DFT results

monoclinic Gd$_2$ZrO$_5$ (space group P2$_1$/c) by an estimate of Ce³⁺'s light (r²SCAN+U ΔSCF and a learned potential's force constants) -> estimated ΔE$_{Stokes}$(Ce³⁺) 0.31 eV, predicted full width at half maximum of each of the two Ce³⁺ emission sub-bands at room temperature 250 meV
monoclinic Sr$_2$CePaN$_4$ (space group P2/m) by r²SCAN -> cell volume per atom 17 Å^3/atom
orthorhombic NbCoSi (space group Pnma) by r²SCAN+SOC (remark: The undoped crystal's own electrons and holes change the coefficient by 10 μV/K or more up to 10²¹ per cm³ at 300 K, up to 10²¹ at 600 K and up to 10²¹ at 900 K, and the second set's often at heavier doping and lower temperature too. Those values, of which some even have their sign reversed, hang on the overlap, and on giving electrons and holes the same relaxation time) -> undoped electrical conductivity over relaxation time along the a axis at room temperature 33 ×10¹⁸ per Ω m s, undoped electrical conductivity over relaxation time along the a axis at 600 K 34 ×10¹⁸ per Ω m s, undoped electrical conductivity over relaxation time along the a axis at 900 K 37 ×10¹⁸ per Ω m s, intrinsic b-axis conductivity per unit relaxation time (σ$_b$/τ) at room temperature 69 ×10¹⁸ per Ω m s, intrinsic b-axis conductivity per unit relaxation time (σ$_b$/τ) at T = 600 K 70 ×10¹⁸ per Ω m s, intrinsic b-axis conductivity per unit relaxation time (σ$_b$/τ) at T = 900 K 75 ×10¹⁸ per Ω m s
rhombohedral Y$_2$Cu$_{16}$Zn (space group R3m) by r²SCAN -> electric field gradient (EFG) V$_{zz}$ at zinc nuclei 1.10 ×10²¹ V/m², quadrupole asymmetry parameter for zinc 0.00, magnitude of C$_Q$(Zn) 3.24 MHz, highest-frequency Zn NQR line 0.972 MHz
C11H17Br2InN4OS (space group P-1) by r²SCAN+rVV10 shifted to the HSE06 gap -> theoretical E$_{onset}$ − E$_g$ 0.09 eV, direct absorption onset at α = 10 μm⁻¹ 2.77 eV, direct-transition absorption coefficient α(589 nm) 0.00 per μm, limiting efficiency of a 0.5-micrometre-thick solar cell based on the direct absorption spectrum 6.8 %
orthorhombic BaSrRhAs (space group Amm2) by r²SCAN+rVV10 -> mean atoms-in-molecules (AIM) charge on Ba 1.09 e, mean atoms-in-molecules (AIM) charge on Sr 1.32 e, mean atoms-in-molecules (AIM) charge on Rh -1.09 e, mean atoms-in-molecules (AIM) charge on As -1.33 e
Cr3CoB3 (space group Cmcm) by r²SCAN -> compression modulus 221 GPa
Bi2Ge3Te6 (space group R3m), holes by HSE06+SOC -> 600 K Seebeck coefficient when doped to 1e+18 carriers per cubic centimeter -19 μV/K, 600 K Seebeck coefficient when doped to 1e+20 carriers per cubic centimeter 26 μV/K, 600 K Seebeck coefficient when doped to 1e+21 carriers per cubic centimeter 19 μV/K
hexagonal ReRuB$_2$ (space group P$\bar{6}$m2), gap: HSE06 by an index that was given by hand (remark: with an index that was given by hand) -> best focus (BF) difference between two pitches on the photomask 6.4 nm, film thickness required to reach an optical density of 3 at 193 nm 35 nm, image contrast of the mask's dense lines 93.4 %, index of refraction of the film at 193 nm 2.23, k$_{film}$(193 nm) 2.92
tetragonal WPt$_{12}$In$_3$ (space group P4/mmm) by r²SCAN -> B 230 GPa
Sc2ZrN3 (space group Immm) by r²SCAN -> heat of formation -2.1 eV atom⁻¹
tetragonal LaRhAu$_2$ (space group I4/mmm) by r²SCAN -> 5d orbital population per Au atom (occupied states) 9.6, gold 5d band centre (filled states only, Fermi level at zero) -4.40 eV
Y4Rh2Pt (space group R-3m) by r²SCAN -> R(450 nm) 40 %, R(550 nm) 55 %, R(633 nm) 56 %, R(650 nm) 55 %
orthorhombic RuNi$_4$Si$_5$ (space group Cmmm) by GGA-PBEsol -> cell volume per atom 11 Å^3/atom
monoclinic ordered AgIn$_{0.5}$Ga$_{0.5}$Se$_{0.5}$Te$_{1.5}$ (space group Cm), Cm order with 67% unlike pairs by r²SCAN -> cell volume per atom 31 Å^3/atom
In4AsPBi2 (space group I-4), +1.5% biaxial strain in the (001) plane, other dimensions held by GGA-PBEsol (remark: without LO-TO splitting) -> highest phonon wavenumber at q = 0 (without LO–TO splitting) 279 cm-1
VGeSb (space group P4/nmm), (100) surface, 7.2 Å film by HSE -> magnetic moment 0.3 μ_B/atom
cubic Fe$_3$PdN (space group Pm$\bar{3}$m) by r²SCAN -> heat of formation -0.1 eV atom⁻¹
NbIrCuAl (space group F-43m) by GGA-PBEsol -> lowest optical-branch frequency at the BZ center (negative for an imaginary mode) 99.45 cm-1
tetragonal RhPdPtSb (space group P4/nmm) by r²SCAN -> R(450 nm) 51 %, R(550 nm) 55 %, R(633 nm) 58 %, R(650 nm) 59 %
rhombohedral ordered Sr$_{3.5}$Ca$_{0.5}$PtO$_6$ (space group R32), at 300 K by r²SCAN -> third-order force as a percentage of the second-order force for classical thermal displacements 16, percent of heat-carrying phonon scattering due to four-phonon processes 4, percentage of lattice thermal conductivity from wave-like tunnelling 9
orthorhombic lithium metasilicate (Li$_2$SiO$_3$) (space group Cmc2$_1$), on the r2SCAN structure by G0W0 from HSE06 -> theoretical E$_{gap}$ 9.4 eV
Heusler DyPd2Sn by r²SCAN -> 11 component of the elastic stiffness tensor in Voigt notation 153 GPa, 12 component of the elastic stiffness tensor in Voigt notation 105 GPa, 44 component of the elastic stiffness tensor in Voigt notation 23.5 GPa
monoclinic La$_2$N$_2$Se (space group C2/c), free holes by r²SCAN+SOC (remark: The undoped crystal's own electrons and holes change the coefficient by 10 μV/K or more up to 10¹⁹ per cm³ at 900 K, and the second set's often at heavier doping and lower temperature too. Those values hang on the gap, and on giving electrons and holes the same relaxation time. r2SCAN usually makes a gap too narrow. HSE06 gives these bands a gap of 1.28 eV) -> 900 K Seebeck coefficient when doped to 1e+18 carriers per cubic centimeter 281 μV/K, 900 K Seebeck coefficient when doped to 1e+19 carriers per cubic centimeter 518 μV/K, 900 K Seebeck coefficient when doped to 1e+20 carriers per cubic centimeter 342 μV/K, 900 K Seebeck coefficient when doped to 1e+21 carriers per cubic centimeter 152 μV/K